HSE06 hybrid DFT gives SnSi7 [Pmm2] a calculated minimum direct band gap of 0.962 eV. r2SCAN meta-GGA gives monoclinic GaP2O6F [C2/c] an energy above the convex hull of 73 meV/atom, an atomization energy per atom of 5.06 eV atom⁻¹ and a crystallographic density Dx of 3.21 g/cm³. r2SCAN with HSE06 band edges gives C on P's site in wurtzite GaP [P63mc] a (0/-) acceptor level above the valence band of 0.06 eV and a (0/-) acceptor level below the conduction band of 2.11 eV. Experimentally, GaP (F-43m) has a defect level above the valence band of 54 meV, or 0.054 eV (for C, acceptor, P site) and a defect level above the valence band of 0.054 eV (for C, acceptor). r2SCAN+rVV10 gives triclinic RbAmI6 [P-1] a μ_Am of 6.09 μB. PET-MAD-S 1.6 (machine-learned potential) predicts that rhombohedral Mo15Sn2Se19 [R-3c] (-3% biaxial strain in the (0001) plane) has a lowest zone-centre optic mode frequency (negative when imaginary) of -25.08 cm^-1. OFR2 predicts that Cs2PdTe2 [Immm] (remark: doubtful: it includes the strain energy of another functional's geometry) has a formation energy per atom of -0.9 eV atom⁻¹. r2SCAN meta-GGA gives rhombohedral Ta8Sn [R-3] a G-modulus of 57 GPa and an E of 157 GPa. HSE06 hybrid DFT gives orthorhombic WO3 [Pnma] a calculated energy gap of 2.1 eV. As measured, WO3 (phase not stated) has a band gap of 2.8 eV (orthorhombic). r2SCAN meta-GGA gives monoclinic MgBeSe2 [Cm] (remark: signs depend on the cell's orientation) a d11 coefficient for second-harmonic generation of 3.32 pm/V, a d13 coefficient for second-harmonic generation of -2.63 pm/V, a d33 coefficient for second-harmonic generation of 2.12 pm/V, a d31 coefficient for second-harmonic generation of 1.95 pm/V, a d32 coefficient for second-harmonic generation of -1.75 pm/V and a d12 coefficient for second-harmonic generation of -1.21 pm/V. r2SCAN + spin-orbit coupling gives electrons in ZnInAsSe [R3m] (remark: The undoped crystal's own electrons and holes change the coefficient by 10 μV/K or more up to 10¹⁸ per cm³ at 900 K, and the second set's often at heavier doping and lower temperature too. Those values hang on the gap, and on giving electrons and holes the same relaxation time. r2SCAN usually makes a gap too narrow. HSE06 gives these bands a gap of 0.90 eV) a thermopower at 900 K for a doping level of 1e+18 cm⁻³ of -282 uV/K and a thermopower at 900 K for a doping level of 1e+19 cm⁻³ of -149 uV/K. r2SCAN meta-GGA predicts that rhombohedral KTaO3 [R-3] has a lowest zone-centre optic mode frequency (negative when imaginary) of 96.98 cm^-1, a lattice thermal conductivity (κxx + κyy + κzz)/3 at room temperature of 4.476 W/(m·K), a κph(300 K) perpendicular to the c axis of 5.626 W/(m·K), a κL along the c axis at room temperature of 2.175 W/(m·K) and a directionally averaged lattice thermal conductivity at room temperature without isotope scattering of 4.482 W/(m·K). As measured, KTaO3 (Pm-3m) has a thermal conductivity of 13.1 W/(m K) (300 K). rSCAN predicts that tetragonal MgAs2 [I4122] has an electron effective mass m* of 0.16 m₀. r2SCAN+rVV10 with HSE06 band edges predicts that a tetragonal ZnGeAs2(110)/tetragonal ZnSnP2(110) junction (remark: not checked against measurements) has a valence band lineup (ZnGeAs2 measured from ZnSnP2) of 0.46 eV and a conduction band lineup (ZnGeAs2 measured from ZnSnP2) of -0.24 eV. HSE06 hybrid DFT predicts that hexagonal ScAgGa [P-6m2] has a bulk elastic modulus of 89 GPa. r2SCAN+rVV10 gives monoclinic NaSr2SbS4 [Cm] a bulk elastic modulus of 39 GPa. Boltzmann transport at a constant relaxation time (r2SCAN's bands fitted to HSE06's, with spin-orbit coupling) gives PtI2 [R-3] (temperature: 600, bands: hse06, doping: 21) a Seebeck coefficient at 600 K and a hole concentration of 10²¹ cm⁻³ in the constant relaxation time approximation of 160 uV/K, a conductivity effective mass m*c at 600 K for a hole concentration of 10²¹ cm⁻³ of 9.09 m₀, a hole complexity factor at 600 K and p = 10²¹ cm⁻³ of 0.2, a p-type power factor maximised over carrier concentration at 600 K for a 10 fs scattering time of 8.2 μW/(cm K²), a p-type PF_max (best axis, 600 K, τ = 10 fs) of 8.9 μW/(cm K²) and a best-to-worst-axis S²σ ratio at 600 K, at the hole concentration that maximizes the best-axis S²σ of 1.3. r2SCAN+rVV10 gives tetragonal PbS [I4/mmm] a layer exfoliation energy of 15.7 meV Å⁻², an energy per atom required to isolate a layer from the bulk of 69 meV/atom, an E_exf (lower-energy stacking) of 28.8 meV Å⁻² and a monolayer IP of 4.61 eV. r2SCAN meta-GGA predicts that Hf3Co8Cu [R3m] has a saturation magnetization of 0.72 T and a P(EF) of -53 %. r2SCAN meta-GGA predicts that a (001)-oriented tetragonal Ba2InGa3Al4 surface [P-4m2] (outermost layer Ga, subsurface 2 Al) has a WF of 4.3 eV. HSE06 + spin-orbit coupling gives holes in AgZn2AlSe4 [I-42m] a thermopower at 600 K for a doping level of 1e+18 cm⁻³ of 642 uV/K, a thermopower at 600 K for a doping level of 1e+19 cm⁻³ of 445 uV/K, a thermopower at 600 K for a doping level of 1e+20 cm⁻³ of 261 uV/K and a thermopower at 600 K for a doping level of 1e+21 cm⁻³ of 119 uV/K. r2SCAN+rVV10 predicts that rhombohedral AgCrTe2 [R3m] has an electric field gradient Vzz at Ag of -8.32 ×10²¹ V/m², a quadrupole asymmetry parameter for silver of 0.00, an electric field gradient Vzz at Cr of 1.00 ×10²¹ V/m², a quadrupole asymmetry parameter for chromium of 0.00, a size of the Cr NMR quadrupolar coupling CQ of 3.64 MHz and a highest pure quadrupole resonance frequency of chromium of 1.82 MHz. r2SCAN meta-GGA predicts that tetragonal Zr4AuGe [P4/mcc] has an unscreened intraband plasma energy of 3.00 eV, a minimum unscreened ħω_p over polarizations of 2.49 eV, a lowest bulk plasmon energy of 15.73 eV, a plasmonic FOM (−Re ε/Im ε) at 633 nm of 0.09, a solar absorptance αs (opaque) of 41 % and a VLT (10 nm film) of 26 %. r2SCAN meta-GGA gives hexagonal WRh3 [P63/mmc] (at 600 K) a phonon frequency below which 50% of the heat is carried of 113 cm^-1 and a phonon frequency below which 90% of the heat is carried of 195 cm^-1. r2SCAN meta-GGA gives orthorhombic ZrWAl [Imma] a R at λ = 450 nm of 51 %, a R at λ = 550 nm of 57 %, a R at λ = 633 nm of 60 % and a R at λ = 650 nm of 60 %. PET-MAD-S 1.6 (machine-learned potential) predicts that tetragonal BaCdIn3 [I-4m2] (+2% uniaxial strain along [100]) (remark: without LO-TO splitting) has a highest phonon wavenumber at q = 0 (without LO–TO splitting) of 157 cm^-1. r2SCAN+rVV10 gives triclinic C12H13NO4 [P-1] a shortest H–N bond length of 1.02 Å, a shortest C–H bond length of 1.08 Å, a shortest C–O bond length of 1.22 Å and a C–C nearest-neighbor distance of 1.34 Å. r2SCAN meta-GGA predicts that triclinic C6H14CuN4O12 [P-1] has a magnetic moment per atom of 0.0 μB per atom. r2SCAN shifted to the HSE06 gap + spin-orbit coupling predicts that KTlIn2Te4 [I422] has a calculated onset–gap separation (E_onset − E_gap) of 0.17 eV, a photon energy hν at the 10 per micron onset of direct absorption of 2.28 eV, an absorption coefficient at 589 nm from direct transitions of 3.9 per μm and a photovoltaic efficiency limit of a 0.5 μm film from direct optical transitions of 23.7 %. r2SCAN + spin-orbit coupling predicts that holes in Ba2CaWN4 [Fddd] has a thermopower at 600 K for a doping level of 1e+18 cm⁻³ of 686 uV/K, a thermopower at 600 K for a doping level of 1e+19 cm⁻³ of 488 uV/K, a thermopower at 600 K for a doping level of 1e+20 cm⁻³ of 292 uV/K and a thermopower at 600 K for a doping level of 1e+21 cm⁻³ of 105 uV/K. r2SCAN meta-GGA predicts that hexagonal AuAgIn2O4 [P-6m2] (at 4 GPa) has a lowest zone-centre optic mode frequency (negative when imaginary) of 24.14 cm^-1. r2SCAN meta-GGA predicts that Ag5Au6Al [Cmmm] (remark: metallic, and in good metals electrons carry most of the heat) has a K/G of 5.35, a longitudinal wave speed cL of 3.37 km/s, a shear sound velocity of 1.30 km/s, a Debye velocity of 1.48 km/s, a ΘD of 171 K and a glass limit of κ_lat of 0.50 W/(m·K). AM05 gives cubic Pt [Fm-3m] a bulk elastic modulus of 293 GPa. Experimentally, it has a bulk modulus of 282.7 GPa (fcc, 298 K, derived from single-crystal elastic constants).